According to optB88-vdW, a neutral Y vacancy (18-fold site) in YNi2Al3 (P6/mmm) (36-atom cell) has a density of states within about 0.4 eV of the Fermi level of 0.468 states/eV per atom.
At the hybrid DFT (HSE06) level, trigonal LuCuS<sub>2</sub> (P3m1, #156) shows a volume of 19.9 Å³ per atom. Measurements on LuCuS2 (Pnma) find a volume of 20.06 Å³/atom (diffraction).
At the DFT (LDA) level, orthorhombic Al<sub>6</sub>PAs<sub>5</sub> (C222, #21) shows a formation energy of -0.49 eV per atom.
According to r²SCAN with HSE06 band edges, the point defect N<sub>O</sub> in orthorhombic CaZr<sub>2</sub>TeO<sub>8</sub> (Cmmm, #65) (4j site at (0, 0.28, 0.5), most favorable growth conditions for the defect) has a formation energy with Fermi level at valence band top (charge +1) of 3.28 eV, a formation energy with Fermi level at valence band top (charge 0) of 4.33 eV and a formation energy with Fermi level at valence band top (charge -1) of 6.69 eV.
According to DFT (r2SCAN), tetragonal La<sub>2</sub>ScMg (P4/mmm, #123) has a colour CIELAB (L*) of 82, a colour CIELAB (a*) of 5, a colour CIELAB (b*) of 2 and a colour CIELAB (C*) of 5.
At the DFT (r2SCAN) level, trigonal Ba<sub>9</sub>Sn<sub>3</sub>N<sub>2</sub> (P-3m1, #164) shows a permittivity at 633 nm (ε1) of 12 and a permittivity at 633 nm (ε2) of 15.
According to r²SCAN+rVV10 with HSE06 band edges, the CdTe(100) [F-43m]/PbBrF(001) [P4/nmm] heterojunction has a valence offset (film less substrate) of 2.43 eV.
At the r²SCAN+rVV10 level, Y4AlTe3 (Cmmm) shows a states at Fermi level with spin-orbit coupling of 0.43 per eV per atom.